crystal	space group	case	theory	remark	result	measured
AgInTeSe	Cc	P1 order with 67% unlike pairs	HSE06 hybrid DFT	-	calculated electronic band gap 0.96 eV	-
Mg2In2Te5	P-3m1	-	r²SCAN+rVV10	-	stiffness coefficient c11 61.0 GPa; stiffness coefficient c12 26.0 GPa; stiffness coefficient c13 13.7 GPa; stiffness coefficient c33 47.4 GPa; stiffness coefficient c44 11.0 GPa; stiffness coefficient c14 2.7 GPa	-
MnRh2Al4	R-3m	-	GGA-PBEsol	-	formation energy -0.70 eV per atom	-
SrRuF6	P-1	-	r2SCAN meta-GGA	-	EFG tensor eigenvalue Vzz for Sr 3.44 ×10²¹ V/m²; quadrupole asymmetry parameter for strontium 0.41; Sr quadrupolar coupling magnitude 25.4 MHz; highest Sr NQR frequency 4.17 MHz; EFG tensor eigenvalue Vzz for Ru 22.3 ×10²¹ V/m²; quadrupole asymmetry parameter for ruthenium 0.05	-
FeCl2F	Pnna	-	r²SCAN+U	-	E_hull 74 meV per atom; density 3.10 g cm⁻³	-
Ti4CoAl3	Cm	-	DFT-LDA	doubtful: it includes the strain energy of another functional's geometry	formation energy -0.26 eV per atom	-
(010)-oriented Nb3WMo6 surface	P2_1/m	film 4.5 angstroms in thickness	GGA-PBEsol	-	E_surf 2.99 J/m2	-
BaPt2BiSb	P2_1/m	-	r²SCAN+rVV10	-	plasma energy ħω_p 3.95 eV; root mean square (RMS) electron velocity on the Fermi surface 5.55 ×10⁵ m/s; figure of merit ρ0λ 18.7 ×10⁻¹⁶ Ω m²; lowest Drude plasma frequency 2.64 eV; maximum Drude plasma frequency 4.51 eV; resistivity–mean free path product along the best axis 14.6 ×10⁻¹⁶ Ω m²	-
FrCuF4	P4/mbm	-	r2SCAN meta-GGA	-	EFG tensor eigenvalue Vzz for Fr 0.43 ×10²¹ V/m²; quadrupole asymmetry parameter for francium 0.05; EFG tensor eigenvalue Vzz for Cu -22.4 ×10²¹ V/m²; quadrupole asymmetry parameter for copper 0.03; Cu quadrupolar coupling magnitude 119 MHz; highest Cu NQR frequency 59.6 MHz	-
Si(111)–YSi interface, with segregated Sc	-	-	r²SCAN with HSE06 band edges	this method failed its lab check	electron barrier height 0.45 eV; hole barrier height 0.67 eV	-
Cd2ZnSe2S	Cmc2_1	-	r²SCAN+rVV10	-	electron mass parallel to the c-axis 0.13 mₑ; electron effective mass along the a axis 0.13 mₑ; electron effective mass along [010] 0.14 mₑ	-
AgC6F5	Cmcm	O on F's site, site 8g at 0.24 0.4 0.25, in the growth that favours it most	r²SCAN+rVV10 with HSE06 band edges	-	formation energy (EF = Eg/2) 0.67 eV	-
KHBr2	I4/mcm	-	vdW-DF3-opt2	-	B0 16 GPa	-
Sr2CoPtO6	P-1	-	r²SCAN+U	-	Co quadrupolar coupling magnitude 149 MHz; highest Co NQR frequency 31.8 MHz	-
Li4P2S6	P-3m1	O on S's site, site 6i at 0.11 0.89 0.74, in the growth that favours it most	r²SCAN with HSE06 band edges	further charges may be stable	formation energy at the VBM for charge state +1 0.55 eV; formation energy at the VBM for charge state 0 0.72 eV	-
Sc2S3	Fddd	-	r²SCAN+rVV10	-	net magnetization 0.00 μ_B/atom	-
(11-20)-oriented hexagonal YGaO3 surface	P6_3cm	top layer O, then Ga3O5, from the bulk band edges	HSE06 hybrid DFT	-	surface electron affinity (EA) 2.39 eV	-
Be2SnSiP4	I-4	-	PET-OMat-S (machine-learned potential)	-	lowest optical phonon frequency at Γ (imaginary shown as negative) 137.0 cm-1; mean κ_lat (T = 300 K) 39.71 W/(m K); lattice contribution to the thermal conductivity normal to the c axis at 300 K 42.57 W/(m K); κL along the c axis at 300 K 34.01 W/(m K); orientation-averaged phonon thermal conductivity at 300 K for isotopically pure material 43.57 W/(m K)	-
In7GaP8	F-43m	point defect Si_Ga	HSE06 hybrid DFT	-	(+1/0) donor level above the valence band 1.41 eV; (+1/0) donor level below the conduction band 0.00 eV	-
SbVO4	Pbcn	-	r2SCAN meta-GGA	-	formation energy -2.05 eV per atom	-
C16H11ClO	P1	-	HSE06+D3	-	unit cell dimension a 3.944 Å; unit-cell edge length b 6.448 Å; unit-cell parameter c 12.21 Å; density 1.417 g cm⁻³; avg. NN distance rNN 1.167 Å	a = 3.865, b = 6.523, c = 12.17 Å (single crystal, 100 K, single-crystal X-ray diffraction, on the paper's own axes)
Sr6PN2I3	C2/m	-	r²SCAN+rVV10	-	nearest-neighbour Sr–N distance 2.67 Å; nearest-neighbour Sr–P distance 2.95 Å; nearest-neighbour Sr–I distance 3.33 Å	-
Ca2LaMn4AmO12	Pm	-	r²SCAN+U	-	mean Ca Bader volume 11.4 Å^3; mean La Bader volume 16.8 Å^3; mean Mn Bader volume 7.0 Å^3; mean Am Bader volume 16.1 Å^3; mean O Bader volume 11.7 Å^3	-
CaMg9Rh2	I4_1/amd	-	r2SCAN meta-GGA	-	ε2^inter(3 eV) 6.4; ε2^inter(5 eV) 3.0	-